[r2SCAN+rVV10] KCuBrCl2 (space group I4/mcm, tetragonal): ΔE_f = -1.28 eV/atom
[B3LYP-D3(BJ)] GeMe3(NMe2), 200 °C: oxide-surface transition-state energy = 0.00 eV, reaction energy on the oxide surface = -0.65 eV
[DFT (LDA)] ordered Sn0.5Ge0.5S (space group Pmc2_1, orthorhombic), atomically thin sheet, 4 layers: energy of cleavage = 0.58 J m-2
[DFT-r2SCAN] Ni3OsO6 (space group R3, rhombohedral): max. atomic moment = 1.51 μB, μ_0M = 0.00 T, absolute value of the spin polarization at E_F = 100 %
[r2SCAN+U] Cs2U3Ge2O13 (space group R-3m) (remark: the magnetic order is undecided): max. atomic moment = 0.89 μB, μ_0M = 0.06 T, energetic preference for ferromagnetism over the lowest-lying alternative ordering = 0.0 meV per magnetic atom
[a calculation of effective masses (r2SCAN on HSE06's structure, without spin-orbit coupling)] In5Cr3O12 (space group I2_13, cubic): abs(E_v↑ − E_v↓) = 1.35 eV
[SevenNet-l3i5 (machine-learned potential)] ScCdGe (space group P6_3mc, hexagonal): ΔE_f = -0.38 eV/atom
[DD-r2SCANH with spin-orbit coupling] AgAlS2 (silver aluminum sulfide) (space group P-4m2, tetragonal): theoretical bandgap = 3.30 eV; vs experimental value: AgAlS2 (chalcopyrite, I-42d): band gap 3.13 eV
[r2SCAN+U] B-V2O5 (space group C2/c): theoretical density = 4.23 g/cm³, formation energy with respect to competing phases = 46 meV/atom; vs experimental value: V2O5 (orthorhombic, Pmmn): density 3.36 g/cm³
[DFT-PBE] ScNbO4 (space group P21) (remark: doubtful): orientationally averaged effective hole mass (harmonic average) = 3.142 m0
[DFT-PBEsol] NbWMo2 (space group Cmmm, orthorhombic): wavenumber of the lowest-lying optical phonon at the Brillouin zone centre (negative if imaginary) = 97.62 cm⁻¹, e-ph coupling constant = 0.255, electronic mean free path ℓ at 300 K = 19.05 nm
[DFT-r2SCAN] TaMo7N12 (space group Cm, monoclinic): max. atomic moment = 0.66 μB, μ_0M = 0.00 T, absolute value of the spin polarization at E_F = 0.0 %, energetic preference for ferromagnetism over the lowest-lying alternative ordering = -24 meV per magnetic atom
[PBE+D3(BJ)] WMo2ReSe8 (space group Pmm2, orthorhombic): lattice parameter a = 3.252 Å, unit-cell edge length b = 12.75 Å, unit-cell parameter c = 5.671 Å, theoretical density = 8.433 g/cm³, average nearest-neighbor distance ⟨d_NN⟩ = 2.519 Å, shortest W–neighbor distance in the first coordination shell = 2.528 Å
[an optimally tuned hybrid (PBE-based, with a spin-orbit correction)] VMoO5(OH) (space group P1, triclinic): theoretical difference between the minimum direct gap and the fundamental gap with the optimally tuned hybrid functional = 0.07 eV
[DFT-PBEsol] Rb2PtSi2 (space group P-3m1, trigonal): K_0 = 23 GPa
[DFT (LDA)] BaSrPt2As2 (space group P-3m1, trigonal) (remark: doubtful): DOS near E_F (about ±0.4 eV) = 0.511 states/eV per atom
[TPSS] rock-salt scandium monosulfide, at 7.5 GPa (remark: doubtful: the cell isn't fully relaxed): volume = 16.6 Å^3/atom; vs experimental value: ScS (Fm-3m) at ambient pressure: volume 17.23 Å³/atom (diffraction)
[DFT-r2SCAN] Ca2CdP2 (space group Cmc2_1, orthorhombic): theoretical bandgap = 1.63 eV; vs experimental value: optical gap 1.98 eV (at an unstated temperature, by optical measurements)
[PET-MAD-S 1.6 (machine-learned potential)] CsCl-type ZrRu: longitudinal sound velocity v_l (polycrystalline) = 4.944 km/s, S-wave velocity of the polycrystalline material = 2.603 km/s, elastic Debye temperature θ_D = 333.9 K
[r2SCAN+rVV10] 4H-tin disulfide (space group P6_3mc, hexagonal): theoretical bandgap = 1.56 eV; vs experimental value: band gap 2.22 eV (4-layer polytype, optical absorption)
[r2SCAN+rVV10] YbMg2Bi2 (space group P-3m1, trigonal): volume = 29.2 Å^3/atom; vs experimental value: volume 29.57 Å³/atom (173 K, diffraction)
[DFT-PBE] Cs2CdBr4 (cesium tetrabromocadmate) (space group Fd-3m, cubic): theoretical direct gap E_g^dir = 3.12 eV
[DFT-PBEsol] B2AsSb (space group R3m, rhombohedral), +3% biaxial strain in the (11-20) plane: volume = 16.6 Å^3/atom
[DFT (LDA)] MoSTe (space group P3m1, trigonal): DOS near E_F (about ±0.4 eV) = 0.120 states/eV per atom
[r2SCAN+rVV10] Na2MgS2 (space group P3m1, trigonal): theoretical density = 2.12 g/cm³, formation energy with respect to competing phases = 82 meV/atom, cohesive energy (E_coh) = 3.42 eV/atom
[r2SCAN+rVV10, for the best-conducting or the mean polarisation] YSnTe2Se2 (space group P4/nmm, tetragonal) (remark: above a zero of ε1 at 1.68 eV that is too damped to count): energy of the first plasmon for the polarisation of highest conductivity or averaged over polarisations = 16.83 eV
[DFT-r2SCAN] Sr2SI2 (space group P-3m1, trigonal): theoretical density = 3.97 g/cm³, formation energy with respect to competing phases = 39 meV/atom, cohesive energy (E_coh) = 3.93 eV/atom
[DD-r2SCANH with spin-orbit coupling] Ge3F8 (space group C2/m, monoclinic): theoretical bandgap = 8.06 eV
[DFT-PBEsol] ordered Ga0.5Al0.5N (space group R-3m, rhombohedral): wavenumber of the lowest-lying optical phonon at the Brillouin zone centre (negative if imaginary) = 194.6 cm⁻¹, isotropic average of the lattice thermal conductivity tensor at 300 K = 17.95 W/m·K, in-plane (⊥ c) lattice thermal conductivity at 300 K = 17.93 W/m·K, average lattice thermal conductivity of the isotopically pure crystal at 300 K = 18.06 W/m·K
[DFT-r2SCAN] NaCl (sodium chloride): volume = 21.9 Å^3/atom; vs experimental value: volume 22.43 Å³/atom (diffraction)
[DFT-PBEsol] CdCN2 (cadmium cyanamide) (space group R-3m, rhombohedral) (remark: without LO-TO splitting): highest Γ-point phonon frequency = 2042 cm⁻¹
[DFT-PBE] ScTaO4 (scandium tantalate) (space group I4_1/a, tetragonal): theoretical density = 7.18 g/cm³, formation energy with respect to competing phases = 72 meV/atom, cohesive energy (E_coh) = 7.24 eV/atom